3C-silicon carbide (F-43m) (+1.5% uniaxial strain parallel to [111]) was studied in GFN1-xTB (tight binding), where its volume equals 11 Å³/atom. In the lab, unstrained SiC (F-43m) shows a volume of 10.35 Å³/atom (diffraction). Cs₆OS₂ (I4/m) was studied in r²SCAN+rVV10, where its volume equals 36 Å³/atom. manganese(III) chloride (MnCl₃) (Fddd) was studied in r²SCAN, where its density equals 2.77 g/cm³, its energy above competing phases equals -55 meV/atom and its cohesive energy equals 3.13 eV/atom. Within r²SCAN, FeB-type zirconium monosilicide is found to have a shear modulus of 99 GPa and a Young's modulus of 244 GPa. A 2D form of In₄Se₃S (Pm) (1 layer thick) was studied in MACE-MPA-0+D3(BJ) (machine-learned potential), where its cleavage energy equals 0.3 J/m2. Within GGA-PBEsol, rubidium azide (RbN₃) (P4/mmm) (at p = 4 GPa) (remark: doubtful) is found to have a hole mass (harmonic mean over directions) of 1.756 m_e. Within HSE06, TlInS2-III (P63/mmc) is found to have a theoretical band gap of 0.9 eV. In the lab, TlInS2 (C2/c) shows a band gap of 2.2 eV (indirect). Within GGA-PBE, Ba2LaBiO6 (C2/m) is found to have a net moment of 0.0 μB/atom. Within r²SCAN+rVV10, LaCuAl₃ (I4mm) is found to have a density of 4.84 g/cm³, an energy above competing phases of -30 meV/atom, a cohesive energy of 4.43 eV/atom and a states at Fermi level of 0.27 per eV per atom. Al₃BN₄ (P-43m) was studied in GGA-PBE, where its bulk modulus equals 223 GPa. Within GGA-PBE, CaYOs2Si2 (P4mm) is found to have an energy of formation of -0.5 eV/atom. TlIrI₆ (R-3m) was studied in rev-vdW-DF2, where its density equals 5.57 g/cm³ and its energy above competing phases equals 141 meV/atom.